Calculated properties

Crystal & Space group & Case & expt. & Theory & Remark & Result \\
\hline
TiZn & #129 & - & - & rMS-RPBEl & - & volume 15.6 Å3/atom \\
C8H4Cl2N2 & #15 & - & - & r2SCAN+rVV10 & - & mean atoms-in-molecules (AIM) charge on C 0.32 e; mean atoms-in-molecules (AIM) charge on H 0.09 e; mean atoms-in-molecules (AIM) charge on N -1.27 e; mean atoms-in-molecules (AIM) charge on Cl -0.21 e \\
TiNiGe2 & P4/nmm & - & - & r²SCAN & - & Im ε_inter at ħω = 3 eV 17; Im ε_inter at ħω = 5 eV 11 \\
orthorhombic ZnSb & - & nitrogen replacing antimony & - & r2SCAN with HSE06 band edges & - & zero-phonon line for hole capture in charge state -1 0.36 eV; E_rel (h⁺ capture at q = -1) 0.11 eV; mean energy of the phonons coupled to hole capture by a centre of charge -1 17 meV; lower-bound Huang-Rhys factor for capture of a hole by the defect with charge -1 6.3; classical nonradiative hole-trapping barrier (defect charge -1 before capture) 0.16 eV; PL peak position for radiative hole capture by the -1 charge state 0.26 eV \\
LiAlB4 & #191 & spin-orbit: if heavy & - & isotropic Eliashberg theory in r2SCAN & - & superconducting transition temperature from isotropic Eliashberg theory 12.9 K \\
MnRh4Ir & #65 & - & - & r²SCAN & - & Mn atomic magnetic moment μ(Mn) 3.54 μ_B; Ir atomic magnetic moment μ(Ir) -0.19 μ_B \\
Hf2WSi2 & P4/mbm & - & - & r²SCAN & - & resistivity–mean free path product along the worst axis 33.7 ×10⁻¹⁶ Ω m² \\
CoIn3 & #136 & - & - & r²SCAN & - & real permittivity ε′ at 633 nm 19; imaginary dielectric function ε_2(633 nm) 22 \\
Hf3Ti2Se8Te2 & - & Cl substituting for Se (site 1 of 8) in a sheet, 1 in 16 & - & r2SCAN+D3(BJ) & - & substitution energy E_sub -0.81 eV \\
KSc2F7 & #65 & potassium vacancy defect & - & r2SCAN with HSE06 band edges & further charges may be stable & free-to-bound emission linewidth at room temperature (electron capture in charge state 0) 1.03 eV \\
FeSb2 & #140 & using the FeBi2 cell parameters & unstrained FeSb2 (marcasite, Pnnm): band gap = 0.03 eV (single crystal, electrical resistivity) & HISS & - & theoretical band gap 0.00 eV \\
AmTaF7 & #11 & - & - & r²SCAN & - & Am atomic magnetic moment μ(Am) 6.20 μ_B; Ta atomic magnetic moment μ(Ta) 0.08 μ_B \\